DFT results

rhombohedral cadmium zinc selenide (Cd₄ZnSe₅) (R3m, No. 160)
functional: Boltzmann equation in r2SCAN+rVV10
proportion of κL due to wave-like phonon tunnelling at 300 K (Boltzmann equation, r2SCAN): 3.33 %
highest-to-lowest directional ratio of lattice thermal conductivity κl at 300 K obtained by solving the BTE with r2SCAN force constants: 1.13
minimum principal component of κph(300 K) from the BTE at the r²SCAN level: 3.73 W/m·K
mean relative phonon linewidth at 300 K (BTE, r2SCAN): 2.34 %
r2SCAN BTE lattice thermal conductivity at 300 K, averaged over x, y and z: 4.06 W/m·K

tetragonal ZnTa₂O₆ (zinc tantalate) (P4₂/mnm, No. 136)
functional: Boltzmann equation in r2SCAN
proportion of κL due to wave-like phonon tunnelling at 300 K (Boltzmann equation, r2SCAN): 15.06 %
highest-to-lowest directional ratio of lattice thermal conductivity κl at 300 K obtained by solving the BTE with r2SCAN force constants: 1.14
minimum principal component of κph(300 K) from the BTE at the r²SCAN level: 4.15 W/m·K
mean relative phonon linewidth at 300 K (BTE, r2SCAN): 4.19 %
orientationally averaged κ_lat at 300 K from r2SCAN: 4.53 W/m·K

monoclinic Zn₃Te₂Se (Cc, No. 9)
functional: Boltzmann equation in r2SCAN+rVV10
proportion of κL due to wave-like phonon tunnelling at 300 K (Boltzmann equation, r2SCAN): 2.00 %
highest-to-lowest directional ratio of lattice thermal conductivity κl at 300 K obtained by solving the BTE with r2SCAN force constants: 1.14
minimum principal component of κph(300 K) from the BTE at the r²SCAN level: 10.03 W/m·K
mean relative phonon linewidth at 300 K (BTE, r2SCAN): 0.90 %
r2SCAN BTE lattice thermal conductivity at 300 K, averaged over x, y and z: 10.76 W/m·K

orthorhombic Lu₂O₃ (lutetium(III) oxide) (Pbcn, No. 60)
functional: Boltzmann equation in r2SCAN
proportion of κL due to wave-like phonon tunnelling at 300 K (Boltzmann equation, r2SCAN): 4.47 %
highest-to-lowest directional ratio of lattice thermal conductivity κl at 300 K obtained by solving the BTE with r2SCAN force constants: 1.12
minimum principal component of κph(300 K) from the BTE at the r²SCAN level: 9.23 W/m·K
mean relative phonon linewidth at 300 K (BTE, r2SCAN): 1.99 %
orientationally averaged κ_lat at 300 K from r2SCAN: 9.6 W/m·K
measured: Lu2O3 (bixbyite, Ia-3): thermal conductivity 12.6 W/(m K)

tetragonal Cu₂AlBS₄ (I-4, No. 82)
functional: Boltzmann equation in r2SCAN
proportion of κL due to wave-like phonon tunnelling at 300 K (Boltzmann equation, r2SCAN): 2.02 %
highest-to-lowest directional ratio of lattice thermal conductivity κl at 300 K obtained by solving the BTE with r2SCAN force constants: 1.19
minimum principal component of κph(300 K) from the BTE at the r²SCAN level: 6.73 W/m·K
mean relative phonon linewidth at 300 K (BTE, r2SCAN): 2.00 %
r2SCAN BTE lattice thermal conductivity at 300 K, averaged over x, y and z: 7.17 W/m·K

Zn3TeSe2 (Cc)
functional: Boltzmann equation in r2SCAN+rVV10
proportion of κL due to wave-like phonon tunnelling at 300 K (Boltzmann equation, r2SCAN): 1.73 %
highest-to-lowest directional ratio of lattice thermal conductivity κl at 300 K obtained by solving the BTE with r2SCAN force constants: 1.15
minimum principal component of κph(300 K) from the BTE at the r²SCAN level: 10.34 W/m·K
mean relative phonon linewidth at 300 K (BTE, r2SCAN): 1.02 %
r2SCAN BTE lattice thermal conductivity at 300 K, averaged over x, y and z: 11.22 W/m·K

La3GaO6 (Cmc21)
functional: Boltzmann equation in r2SCAN
proportion of κL due to wave-like phonon tunnelling at 300 K (Boltzmann equation, r2SCAN): 11.47 %
highest-to-lowest directional ratio of lattice thermal conductivity κl at 300 K obtained by solving the BTE with r2SCAN force constants: 1.66
minimum principal component of κph(300 K) from the BTE at the r²SCAN level: 2.53 W/m·K
mean relative phonon linewidth at 300 K (BTE, r2SCAN): 2.58 %
r2SCAN BTE lattice thermal conductivity at 300 K, averaged over x, y and z: 3.23 W/m·K
direction-averaged κL (r2SCAN, 300 K, 20 nm grains): 1.47 W/m·K

monoclinic calcium cadmium selenide (Ca₂CdSe₃) (Cc, No. 9)
functional: Boltzmann equation in r2SCAN+rVV10
proportion of κL due to wave-like phonon tunnelling at 300 K (Boltzmann equation, r2SCAN): 9.00 %
highest-to-lowest directional ratio of lattice thermal conductivity κl at 300 K obtained by solving the BTE with r2SCAN force constants: 1.22
minimum principal component of κph(300 K) from the BTE at the r²SCAN level: 1.56 W/m·K
mean relative phonon linewidth at 300 K (BTE, r2SCAN): 2.40 %
direction-averaged lattice thermal conductivity κL at 300 K from dispersion-corrected r2SCAN: 1.75 W/m·K

MgSn(BO3)2 (R-3)
functional: Boltzmann equation in r2SCAN
proportion of κL due to wave-like phonon tunnelling at 300 K (Boltzmann equation, r2SCAN): 1.57 %
highest-to-lowest directional ratio of lattice thermal conductivity κl at 300 K obtained by solving the BTE with r2SCAN force constants: 1.45
minimum principal component of κph(300 K) from the BTE at the r²SCAN level: 12.16 W/m·K
mean relative phonon linewidth at 300 K (BTE, r2SCAN): 0.78 %
r2SCAN BTE lattice thermal conductivity at 300 K, averaged over x, y and z: 15.82 W/m·K
direction-averaged κL (r2SCAN, 300 K, 20 nm grains): 5.29 W/m·K

Bi2SeS2 (R3m)
functional: Boltzmann equation in r2SCAN+rVV10
proportion of κL due to wave-like phonon tunnelling at 300 K (Boltzmann equation, r2SCAN): 8.99 %
highest-to-lowest directional ratio of lattice thermal conductivity κl at 300 K obtained by solving the BTE with r2SCAN force constants: 3.15
minimum principal component of κph(300 K) from the BTE at the r²SCAN level: 0.91 W/m·K
mean relative phonon linewidth at 300 K (BTE, r2SCAN): 4.37 %
r2SCAN BTE lattice thermal conductivity at 300 K, averaged over x, y and z: 2.22 W/m·K
measured: Bi2SeS2 (Pnma): thermal conductivity 0.72 W/(m K) (polycrystal, 98% dense, 295 K, less the electrons' part, laser flash)

tetragonal ThOSe (thorium oxyselenide) (P4/nmm, No. 129)
functional: Boltzmann equation in r2SCAN
proportion of κL due to wave-like phonon tunnelling at 300 K (Boltzmann equation, r2SCAN): 1.68 %
highest-to-lowest directional ratio of lattice thermal conductivity κl at 300 K obtained by solving the BTE with r2SCAN force constants: 2.09
minimum principal component of κph(300 K) from the BTE at the r²SCAN level: 4.15 W/m·K
mean phonon Γ/ω (r2SCAN, 300 K): 1.2 %
orientationally averaged κ_lat at 300 K from r2SCAN: 7.16 W/m·K

monoclinic bismuth zinc vanadium oxide (BiZnVO₅) (P2₁/c, No. 14)
functional: Boltzmann equation in r2SCAN
proportion of κL due to wave-like phonon tunnelling at 300 K (Boltzmann equation, r2SCAN): 27.87 %
lattice thermal conductivity anisotropy κ_max/κ_min at 300 K (r2SCAN): 1.3
lowest directional κL at 300 K (r2SCAN): 1.38 W/m·K
mean phonon Γ/ω (r2SCAN, 300 K): 4.5 %
r2SCAN BTE lattice thermal conductivity at 300 K, averaged over x, y and z: 1.61 W/m·K

monoclinic SbO₂F (Cc, No. 9)
functional: Boltzmann equation in r2SCAN
proportion of κL due to wave-like phonon tunnelling at 300 K (Boltzmann equation, r2SCAN): 2.00 %
highest-to-lowest directional ratio of lattice thermal conductivity κl at 300 K obtained by solving the BTE with r2SCAN force constants: 1.89
minimum principal component of κph(300 K) from the BTE at the r²SCAN level: 9.66 W/m·K
mean relative phonon linewidth at 300 K (BTE, r2SCAN): 2.00 %
orientationally averaged κ_lat at 300 K from r2SCAN: 12.98 W/m·K

tetragonal technetium iridium silicide (TcIrSi₃) (P-4c2, No. 116)
functional: Boltzmann equation in r2SCAN
proportion of κL due to wave-like phonon tunnelling at 300 K (Boltzmann equation, r2SCAN): 9.00 %
highest-to-lowest directional ratio of lattice thermal conductivity κl at 300 K obtained by solving the BTE with r2SCAN force constants: 1.37
minimum principal component of κph(300 K) from the BTE at the r²SCAN level: 3.64 W/m·K
mean phonon Γ/ω (r2SCAN, 300 K): 2.9 %
orientationally averaged κ_lat at 300 K from r2SCAN: 4.54 W/m·K

orthorhombic strontium niobium nitride (Sr₅NbN₅) (Pbcm, No. 57)
functional: Boltzmann equation in r2SCAN
proportion of κL due to wave-like phonon tunnelling at 300 K (Boltzmann equation, r2SCAN): 16.79 %
highest-to-lowest directional ratio of lattice thermal conductivity κl at 300 K obtained by solving the BTE with r2SCAN force constants: 1.29
minimum principal component of κph(300 K) from the BTE at the r²SCAN level: 2.32 W/m·K
mean phonon Γ/ω (r2SCAN, 300 K): 2.7 %
orientationally averaged κ_lat at 300 K from r2SCAN: 2.59 W/m·K

zinc-blende gallium(III) arsenide
functional: Boltzmann equation in r2SCAN+rVV10
proportion of κL due to wave-like phonon tunnelling at 300 K (Boltzmann equation, r2SCAN): 0.00 %
highest-to-lowest directional ratio of lattice thermal conductivity κl at 300 K obtained by solving the BTE with r2SCAN force constants: 1.00
minimum principal component of κph(300 K) from the BTE at the r²SCAN level: 45.97 W/m·K
mean relative phonon linewidth at 300 K (BTE, r2SCAN): 0.50 %
direction-averaged lattice thermal conductivity κL at 300 K from dispersion-corrected r2SCAN: 45.97 W/m·K
measured: thermal conductivity 0.46 W/(cm K) (300 K)

chalcopyrite BeSiAs₂
functional: Boltzmann equation in r2SCAN
proportion of κL due to wave-like phonon tunnelling at 300 K (Boltzmann equation, r2SCAN): 0.38 %
highest-to-lowest directional ratio of lattice thermal conductivity κl at 300 K obtained by solving the BTE with r2SCAN force constants: 1.01
minimum principal component of κph(300 K) from the BTE at the r²SCAN level: 123.53 W/m·K
mean relative phonon linewidth at 300 K (BTE, r2SCAN): 0.21 %
orientationally averaged κ_lat at 300 K from r2SCAN: 124.0 W/m·K

rhombohedral CdAlSbTe (R3m, No. 160)
functional: Boltzmann equation in r2SCAN+rVV10
proportion of κL due to wave-like phonon tunnelling at 300 K (Boltzmann equation, r2SCAN): 0.47 %
highest-to-lowest directional ratio of lattice thermal conductivity κl at 300 K obtained by solving the BTE with r2SCAN force constants: 1.40
minimum principal component of κph(300 K) from the BTE at the r²SCAN level: 6.47 W/m·K
mean relative phonon linewidth at 300 K (BTE, r2SCAN): 1.01 %
direction-averaged lattice thermal conductivity κL at 300 K from dispersion-corrected r2SCAN: 8.18 W/m·K

monoclinic strontium aluminum tantalum oxide (SrAlTaO₅) (C2/c, No. 15)
functional: Boltzmann equation in r2SCAN
proportion of κL due to wave-like phonon tunnelling at 300 K (Boltzmann equation, r2SCAN): 9.29 %
highest-to-lowest directional ratio of lattice thermal conductivity κl at 300 K obtained by solving the BTE with r2SCAN force constants: 1.89
lowest directional κL at 300 K (r2SCAN): 3.13 W/m·K
mean relative phonon linewidth at 300 K (BTE, r2SCAN): 2.29 %
r2SCAN BTE lattice thermal conductivity at 300 K, averaged over x, y and z: 4.38 W/m·K

triclinic Ca₅Ge₃O₁₁ (P-1, No. 2)
functional: Boltzmann equation in r2SCAN
proportion of κL due to wave-like phonon tunnelling at 300 K (Boltzmann equation, r2SCAN): 33.27 %
highest-to-lowest directional ratio of lattice thermal conductivity κl at 300 K obtained by solving the BTE with r2SCAN force constants: 1.51
lowest directional κL at 300 K (r2SCAN): 1.55 W/m·K
mean relative phonon linewidth at 300 K (BTE, r2SCAN): 3.14 %
r2SCAN BTE lattice thermal conductivity at 300 K, averaged over x, y and z: 2.03 W/m·K

zinc-blende GeSi
functional: Boltzmann equation in r2SCAN
proportion of κL due to wave-like phonon tunnelling at 300 K (Boltzmann equation, r2SCAN): 0.22 %
highest-to-lowest directional ratio of lattice thermal conductivity κl at 300 K obtained by solving the BTE with r2SCAN force constants: 1.00
minimum principal component of κph(300 K) from the BTE at the r²SCAN level: 135.01 W/m·K
mean relative phonon linewidth at 300 K (BTE, r2SCAN): 0.16 %
orientationally averaged κ_lat at 300 K from r2SCAN: 135.01 W/m·K

trigonal GeSiTe₃ (P-31m, No. 162)
functional: Boltzmann equation in r2SCAN+rVV10
proportion of κL due to wave-like phonon tunnelling at 300 K (Boltzmann equation, r2SCAN): 5.00 %